First-principles data

r2SCAN+rVV10 run on 2H-MoTe2 (space group P63/mmc), +2% uniaxial strain along [11-20] finished: mean atomic volume = 26 Å³/atom; vs observed: unstrained MoTe2 (P63/mmc): volume = 24.96 Å³/atom (diffraction)
DFT (r2SCAN) run on NiPtAu2Ag4 (space group Pc), 2 + 2 superlattice finished: average distance from Pt to its 12 nearest neighbors = 2.818 angstrom, average distance from Ni to its 12 nearest neighbors = 2.800 angstrom
DFT (r2SCAN) run on CdPaTaO6 (space group P-31c) finished: me* in the ab plane = 17 m₀, electron effective mass along [001] = 20 m₀
r2SCAN+U shifted to the HSE06 gap run on LiAgUBr6 (space group Pnn2) finished: n∞ = 1.96, high-frequency relative permittivity = 3.85, refractive index at a wavelength of 589 nm = 2.04, long-wavelength refractive-index anisotropy = 0.022, Δn(589 nm) = 0.028, photon energy at which the direct absorption coefficient reaches 1 μm⁻¹ = 2.74 eV
hybrid DFT (HSE06) run on Ba2RuOsO6 (space group R-3m) finished: computed energy gap = 1.0 eV
r2SCAN+rVV10 run on CaCd2Sb2(0001) on CdTe(111)B finished: interfacial work of separation = 0.804 J/m², minimum distance across the interface d_min = 2.72 angstrom, interfacial dipole = 0.112 eV
DFT (r2SCAN) run on CaYCuS3 (space group Pnma) finished: density of states effective mass for electrons = 0.84 m₀, effective density of states at the conduction band edge at 300 K = 1.9e+19 cm⁻³, energy distance from the lowest conduction band to the next = 0.22 eV, hole eff. mass = 1.3 m₀, DOS effective mass m*_DOS (holes) = 1.8 m₀, valence band effective density of states Nv at 300 K = 5.9e+19 cm⁻³
r2SCAN+rVV10 run on LiBaSb (space group P63/mmc) finished: ρ_calc = 4.65 g/cc, decomposition energy (negative if stable) = -70 meV per atom, cohesive energy = 3.35 eV atom⁻¹
r2SCAN+U+rVV10 run on MnGaICl4 (space group C2/m) finished: conduction-band effective mass = 0.60 m₀
DFT (r2SCAN) run on Ni8As (space group I4/mmm) finished: K0 = 208 GPa
r2SCAN+rVV10 run on CaLa2Y3Te6 (space group C2/m) finished: maximum ρλ over the transport axes = 34.1 ×10⁻¹⁶ Ω m²
r2SCAN+SOC run on TiPdAl (space group P63/mmc) finished: density of states N(E) averaged over approximately EF ± 0.2 eV = 0.704 states/eV per atom
DFT (r2SCAN) run on ErIrSn (space group P-62m) finished: N(EF) with SOC = 0.60 per eV per atom
hybrid DFT (HSE06) run on ZnCoTi(PO4)3 (space group R3c) finished: max abs(m) in Co atomic spheres = 3.13 Bohr magnetons
DFT (r2SCAN) run on a-HfO2–WSi3 interface (remark: a learned potential made the glass; this method failed a lab check: effective work function on HfO₂) finished: effective gate work function φm,eff = 3.89 eV
DFT (r2SCAN) run on Pt2CoAl (space group I4/mmm) finished: ħω_p (intraband, unscreened) = 5.62 eV, lowest unscreened intraband plasma energy over electric-field directions = 4.81 eV, lowest-energy plasmon = 18.75 eV, solar-weighted absorptance of an optically thick sample = 41 %, daylight transmission at 10 nm thickness = 19 %, hyperbolic spectral bandwidth Δ(ħω) = 0.00 eV
optPBE-vdW run on BaMoSe4 (space group I41/a) finished: conduction-band effective mass = 0.91 m₀
DFT (r2SCAN) run on NbWNi14 (space group P4/mmm) finished: magnetic moment = 0.2 μB per atom
r2SCAN+rVV10 run on Ta(111) contact to 1L MoSSe (S side down) (remark: the sheet didn't stay whole) finished: unrelaxed work of separation W_sep = 3.38 J/m², interface distance d = 1.59 angstrom, work function Φ of the contact = 3.88 eV, shift of the vacuum level caused by the 2D overlayer = 0.526 eV
DFT (PBEsol) run on BaGdO2 (space group R-3m) finished: intrinsic resistivity at 300 K = 24 μΩ cm
DFT (r2SCAN) run on Zr4PdCu3 (space group Pmm2) finished: magnetic moment = 0.0 μB per atom
DFT (r2SCAN) run on Rh4ZnAl3 (space group Pmmm) finished: reflectivity at 450 nm = 49 %, reflectivity at 550 nm = 50 %, reflectivity at 633 nm = 51 %, reflectivity at 650 nm = 51 %
hybrid DFT (HSE06) run on SrEuCl2F2 (space group P4mm) finished: computed Eg^dir = 3.42 eV
PET-OMat-S (machine-learned potential) run on Sr2Rh2Ni (space group Immm) finished: heat of formation = -0.2 eV atom⁻¹